Calculated properties

compound, symmetry, system, method, remark, result, observed
SrCeCuS4, P21/m, -, DFT (r2SCAN), -, computed energy gap 0.00 eV, -
Na6MgS4, No. 186, "S self-interstitial (S_i), in the growth that favours it most", r2SCAN with HSE06 band edges, -, defect formation energy at mid-gap 0.73 eV, -
InxSc1−xN (x = 0.633), No. 186, random mixed crystal, hybrid DFT (HSE06), -, computed energy gap including spin-orbit interaction 2.18 eV, -
Pd6Au2Zn, No. 12, -, DFT (r2SCAN), -, incompressibility 172 GPa, -
AuAt, F-43m, -, DFT (r2SCAN), -, ΔH_f -0.05 eV atom⁻¹, -
Y2MgCu2, No. 71, -, DFT (r2SCAN), -, 400–700 nm absorption cross section per volume of a sphere in water in the small-particle limit 31 μm²/μm³; 700–1350 nm absorption cross section per volume of a sphere in water in the small-particle limit 4.9 μm²/μm³, -
Cu3Au(111) on top of Cu(111), -, -, r2SCAN+rVV10, -, work per unit area to separate the interface into two free surfaces 3.05 J/m^2; shortest interatomic distance across the interface 2.35 angstrom; ΔΦ (Cu3Au relative to Cu) 0.0569 eV, -
HgMoO4, No. 15, -, DFT (r2SCAN), -, mean on-site force constant Φ_ii of Hg 200 N/m; mean on-site force constant Φ_ii of Mo 749 N/m; mean on-site force constant Φ_ii of O 247 N/m, -
β-Li3PO4, -, "Li vacancy (V_Li), site 2a at 0 0.16 0, in the growth that favours it most", r2SCAN with HSE06 band edges, further charges may be stable, E_form at the VBM (q = +1) 2.24 eV; E_form at the VBM (q = 0) 1.39 eV; E_form at the VBM (q = -1) 3.52 eV, -
SnC2N4, No. 224, -, DFT (r2SCAN), -, cell volume per atom 27.7 Å^3/atom, -
La8SnSb5, No. 82, -, r2SCAN+rVV10, "metallic, and in good metals electrons carry most of the heat", K/G 2.02; longitudinal wave velocity 3.81 km s⁻¹; transverse sound velocity 2.08 km s⁻¹; average sound velocity 2.32 km s⁻¹; Debye temperature 216 K; minimum lattice thermal conductivity κ_min 0.43 W/(m·K), -
substitutional N on the Si site at the PtSi(110)/Si(111) interface, -, 1.3×10¹⁴ per cm², DFT (r2SCAN), another sort of site lies lower; an idealized interface; this method failed its lab check, solute segregation energy ΔE_seg referenced to a bulk-like site in Si -1.54 eV; impurity segregation energy (interface minus bulk PtSi) -3.35 eV; solute partitioning energy from silicon into PtSi 1.80 eV; ΔΦ_Bn (doped − undoped) 0.20 eV, -
m-ZrO2, -, Sr-Ca pair (Sr_Zr–Ca_Zr), hybrid DFT (HSE06), the host may rearrange around Ca_Zr–Sr_Zr(0); the host may rearrange around Ca_Zr(0); the host may rearrange around Sr_Zr(0), binding energy (isolated defects minus complex) for Ca_Zr^0 + Sr_Zr^0 -> (Ca_Zr–Sr_Zr)^0 1.27 eV, -
CeScI6, No. 162, -, r2SCAN+rVV10, -, Ce-projected spin moment magnitude from a calculation with spin-orbit coupling 1.02 μ_B; net spin magnetic moment including spin–orbit interaction 0.99 μB per formula unit, -
UO2F2, No. 166, -, HSE06+D3, -, cell volume per atom 15.4 Å^3/atom, volume = 16.03 Å³/atom (diffraction)
C16H22Fe3N2O20P4, P-1, -, r2SCAN+rVV10, -, principal EFG component V_zz at the N site 1.84 ×10²¹ V/m²; EFG asymmetry parameter η at the N site 0.32; magnitude of the N quadrupole coupling constant 0.908 MHz; N NQR frequency ν_NQR (highest line) 0.753 MHz, -
K2PtBr4, No. 123, -, r2SCAN+rVV10 and r2SCAN, -, conduction-band Fröhlich electron–phonon coupling constant 3.45; electron-polaron binding energy E_b 59 meV; electron effective mass including polaronic renormalisation 1.8 m_0; ⟨ħω_LO⟩ 16 meV, -
V2Co2Ir, No. 127, -, DFT (r2SCAN), -, computed energy gap 0.00 eV, -
Nb2Ga3, No. 43, -, DFT (r2SCAN), -, CIELAB lightness L* 75; a* 1; b* (CIELAB color) 2; CIELAB chroma C* 2, -
CeOsGeH2, No. 63, -, DFT (r2SCAN), -, ΔH_f -0.53 eV atom⁻¹, -
YNi4Ga, Cmmm, -, DFT-PBEsol, -, incompressibility 158 GPa, -
K3AsS3, P213, -, r2SCAN+rVV10, -, K 3p PDOS per atom integrated over occupied states 6.0; normalized first moment of the occupied K 3p projected density of states about the VBM -13.01 eV; As 4s PDOS per atom integrated over occupied states 1.7; normalized first moment of the occupied As 4s projected density of states about the VBM -10.18 eV; As 4p PDOS per atom integrated over occupied states 2.9; S 3p PDOS per atom integrated over occupied states 5.0, -
Ba6Ge5N2 (011) surface, No. 59, a half-occupied layer of Ba termination above Ge, DFT (r2SCAN), -, change in distance of the outermost Ba atoms from the slab midplane on relaxation -0.01 angstrom, -
PrBi2O4Br, No. 123, -, DFT (r2SCAN), -, cell volume per atom 18.4 Å^3/atom, volume = 17.89 Å³/atom (diffraction)